When Cs2KLaH6 in Fm-3m is calculated with an estimate of Ce³⁺'s light (r2SCAN+U ΔSCF and a learned potential's force constants), the estimated Stokes shift of the Ce³⁺ emission is 0.24 eV and the estimated bandwidth of each component of the Ce³⁺ emission doublet at 300 K is 310 meV.
We ran an estimate of Ce³⁺'s light (PBEsol ΔSCF and a learned potential's force constants) on Rb3Ca2TaO6 in C2/m and found that its estimated Stokes shift of the Ce³⁺ emission is 0.30 eV and its estimated bandwidth of each component of the Ce³⁺ emission doublet at 300 K is 230 meV.
We ran an estimate of Ce³⁺'s light (PBEsol ΔSCF and a learned potential's force constants) on La2YB3O9 in C2/c and found that its estimated Stokes shift of the Ce³⁺ emission is 0.16 eV and its estimated bandwidth of each component of the Ce³⁺ emission doublet at 300 K is 173 meV.